Computed values

At the HSE06 + spin-orbit coupling level, electrons in α-GeSe in Pnma shows an absolute Seebeck coefficient S(T = 900 K) at doping level N = 1e+18 cm⁻³ of -686 uV/K, an absolute Seebeck coefficient S(T = 900 K) at doping level N = 1e+19 cm⁻³ of -490 uV/K, an absolute Seebeck coefficient S(T = 900 K) at doping level N = 1e+20 cm⁻³ of -295 uV/K and an absolute Seebeck coefficient S(T = 900 K) at doping level N = 1e+21 cm⁻³ of -119 uV/K. According to r²SCAN, sodium metaborate in Cmc2$_1$ (ε_[010] = +1.5%, uniaxial) has a volume per atom of 12.8 Å3/atom. When unstrained NaBO2 (R-3c) is measured, the volume is 11.08 Å³/atom (diffraction). According to r²SCAN, the palladium aluminum oxide PdAlO$_2$ in R-3m has a K$_0$ of 207 GPa. According to r²SCAN, the chromium aluminum carbide Cr$_3$AlC$_2$ in P6$_3$/mmc has a spontaneous magnetization of 0.42 T and a spin polarisation at the Fermi level of -8 %. At the r²SCAN level, intermetallic Ca$_3$YSn$_{12}$ in P4/mmm shows a CIELAB lightness of 92, a CIELAB a* (+ red, − green) of -1, a CIELAB b* (+ yellow, − blue) of 4 and a CIELAB chroma of 4. At the r²SCAN+rVV10 with HSE06 band edges level, interstitial H in Mg$_3$Se$_2$S in Cc (at the defect's most favorable μ limit) shows a formation energy (charge +1, Fermi level at VBM) of 0.18 eV and a formation energy (charge -1, Fermi level at VBM) of 4.17 eV. At the r²SCAN level, the lanthanum palladium zinc silicide La$_2$Pd$_4$ZnSi$_3$ in P-4m2 shows a volume per atom of 18.6 Å3/atom. At the r²SCAN+rVV10 level, the niobium nickel selenide NbNiSe$_3$ in P2$_1$/m shows a magnitude of C$_Q$(Nb) of 47.0 MHz and a highest nuclear quadrupole resonance frequency of niobium of 7.75 MHz. At the r²SCAN level, Ru7Ge in Cmmm shows a shear modulus of elasticity of 127 GPa and an elastic modulus of 332 GPa. At the r²SCAN+rVV10 level, P63mc MoN(10-10) on P-4m2 AlGaAs2(001) [zincblende (100)] shows a shortest interatomic distance across the interface of 1.90 Å. According to HSE, the complex formed by Mg replacing In and an In-site vacancy in bixbyite indium oxide in Ia-3 (remark: Mg_In–v_In(-4) may not be converged) has a total magnetic moment in charge state -4 of 0 μB. According to r²SCAN+rVV10, Na$_2$HgOBr$_2$ in Cmcm has a volume per atom of 25.8 Å3/atom. According to GGA-PBEsol, BaGe$_3$Te$_4$ in Pm has an optical transition energy (median) of 1.796 eV. At the HSE level, interstitial O in GaAlO3 in Pna21 (remark: further charges may be stable) shows an ε(0/-2) − E$_v$ of 3.52 eV and an E$_c$ − ε(0/-2) of 1.77 eV. According to r²SCAN, lithium dihydrogen phosphate in Pna2$_1$ has a volume per atom of 10.2 Å3/atom. As measured, LiH2PO4 (Pna21) has a volume of 10.29 Å³/atom (diffraction). At the r²SCAN+rVV10 level, amorphous As29Sb10In9Se52 (remark: a learned potential made the glass) shows an average Born effective charge of As of 1.11 e, an average Born effective charge of In of 3.19 e, an average Born effective charge of Sb of 2.89 e and an average Born effective charge of Se of -1.74 e. According to r²SCAN and r²SCAN+rVV10, the cesium indium arsenide Cs$_6$InAs$_3$ in P2$_1$/m has an ε$_∞$ of 6.55, a lattice contribution to the permittivity ε$_{latt}$ of 6.26, a refractive index (RI) of 2.56, a Δn of 0.307, a sub-gap reflectivity R of 0.192 and an electronic dipole polarizability of 60.5 Å³ per formula unit. According to PET-OMat-S (machine-learned potential), the niobium nickel germanide NbNi$_3$Ge$_2$ in P6$_3$/mmc has a lowest Γ-point phonon frequency excluding acoustic modes (imaginary reported as negative) of 55.09 cm-1. At the r²SCAN+rVV10 level, the hafnium niobium telluride HfNbTe$_4$ in C2/m shows a magnitude of m$_s$(Nb) with SOC of 0.50 μB and a total spin magnetic moment with spin-orbit coupling of 0.67 μB per formula unit. At the r²SCAN with HSE06 band edges level, Si on B's site in Ca5(BO3)3F in Cm (site 4b at 0.42 0.3 0.05) shows a ZPL energy for hole capture by the -1 charge state of 4.37 eV, a Franck–Condon relaxation energy on hole trapping by the -1 charge state of 1.62 eV, a mean phonon energy of the q → q + 1 hole-capture transition with q = -1 of 74 meV, a classical activation energy for non-radiative capture of a hole by the defect with charge -1 of 1.17 eV, a vertical emission energy for radiative hole capture by the -1 state of 2.75 eV and a PL FWHM (300 K, hole capture, initial charge -1) of 0.86 eV. According to r²SCAN+rVV10, the cesium lithium neodymium sulfide CsLiNd$_2$S$_4$ in Cmcm has a nearest-neighbour bond length d(Li–S) of 2.40 Å, a nearest-neighbour bond length d(Nd–S) of 2.81 Å and a nearest-neighbour bond length d(Cs–S) of 3.44 Å. At the rMS-RPBEl level, wurtzite gallium phosphide in P6$_3$mc (under biaxial strain of -1.5% in the (11-20) plane) (remark: doubtful: the cell may not be fully relaxed) shows a strain energy per atom of 5.357 meV atom⁻¹ and an average in-plane normal stress (+ tensile, − compressive) of -2.235 GPa. According to r²SCAN, intermetallic HoPdSn in P-62m has a K$_0$ of 106 GPa. According to HSE, chlorine at an interfacial interstitial position in the PtSi(110)/Si$_{0.5}$Ge$_{0.5}$(111) contact (1.25×10¹⁴/cm²) (remark: a lone dopant may differ; an idealized interface; the same calculation in r2SCAN failed its lab check) has a segregation energy from bulk Si$_{0.5}$Ge$_{0.5}$ of -2.61 eV, a segregation energy from bulk PtSi of -5.19 eV and a partition energy E$_{part}$ (in PtSi − in Si$_{0.5}$Ge$_{0.5}$) of 2.58 eV.